formula & space group & case & functional & remark & cell volume per atom [Å^3/atom] & measured \\
\hline
Ag4SeF2 & I4/mmm & - & SevenNet-l3i5 (machine-learned potential) & - & 22.4 & - \\
MnRh2ZnSb & P4/nmm & - & DFT-PBEsol & - & 15.6 & - \\
TiCu & Pmma & - & DFT-PBEsol & doubtful: it relaxed to a cell whose proportions differ from the given one's by over 8% & 13.7 & TiCu (P4/mmm): volume 14.08 Å³/atom (diffraction) \\
MnNb3(PO4)6 & P1 & - & r2SCAN+U & - & 14.0 & - \\
AgCuSb2Se4 & C2 & - & r2SCAN+rVV10 & - & 24.5 & - \\
BeSiB2N4 & I-4 & - & DFT-r2SCAN & - & 7.0 & - \\
In2GaF8 & C2/m & - & DFT-r2SCAN & - & 12.5 & - \\
In2AlP2As & Cm & - & PET-MAD-S 1.6 (machine-learned potential) & - & 24.7 & - \\
BaSrY2O5 & P-1 & - & DFT-r2SCAN & - & 16.7 & - \\
C5H9Cl2O3V & C2/c & - & r2SCAN+rVV10 & - & 10.3 & - \\
Sr2Ca6Mn7FeO24 & Amm2 & - & r2SCAN+U & - & 10.6 & - \\
SrZrP2O8 & P-3m1 & - & DFT (LDA) & - & 13.4 & - \\
SrSc11Zr4N16 & I4/mmm & - & DFT-r2SCAN & - & 11.9 & - \\
dry ice (CO2) & - & under an applied pressure of 1.5 GPa & DFT (LDA) & - & 11.5 & CO2 (Pa-3) at ambient pressure: volume 14.82 Å³/atom (150 K, diffraction) \\
Y5Pd6In11 & Cmmm & - & DFT-r2SCAN & - & 22.0 & - \\
Nb14WRh & Cmmm & - & DFT-r2SCAN & - & 17.5 & - \\
PdAs3 & Im-3 & - & DFT-r2SCAN & - & 20.5 & - \\
LaAlBr6 & Fm-3m & - & PBEsol+SOC & - & 38.7 & - \\
LiCdInSe3 & Cm & +2% (010) biaxial strain & DFT-HSE06 & - & 27.9 & - \\
LiNb3O8 & Cm & at 2 GPa & DFT-r2SCAN & - & 13.1 & LiNb3O8 (P21/c) at ambient pressure: volume 11.39 Å³/atom (diffraction) \\
CoSnO3 & R-3 & - & DFT-HSE06 & - & 11.4 & - \\
Nb & Im-3m & - & DFT-r2SCAN & - & 18.0 & volume 17.98 Å³/atom (diffraction) \\
LuAuGe & P63mc & ε_[1-100] = -1%, uniaxial & DFT-r2SCAN & - & 19.9 & unstrained LuAuGe (P63mc): volume 19.68 Å³/atom (diffraction) \\
Co4ZnSi3 & R3 & -2.4% (0001) biaxial strain & SevenNet-l3i5 (machine-learned potential) & - & 11.0 & - \\